Simulation summary

Q: What does PBEsol give for Li3CeBiAs (C2/m)?
A: The calculated band gap is 0.00 eV.

Q: What does r²SCAN+rVV10 give for CsKCa2Sb2 (P4mm)?
A: The calculated band gap is 1.83 eV.

Q: What does revTPSS give for Co20Os2ZnB6 (Fm-3m)?
A: The calculated band gap is 0.00 eV.

Q: What does HSE06+D3(BJ) give for Cu₂Bi₂O₂SSe (P4mm) (under uniaxial strain of +1.2% in the [001] direction)?
A: The calculated band gap is 1.44 eV.
Experiment gives unstrained BiCuOS0.5Se0.5 (alloy, P4/nmm) a band gap of 0.89 eV (infrared diffuse reflectance).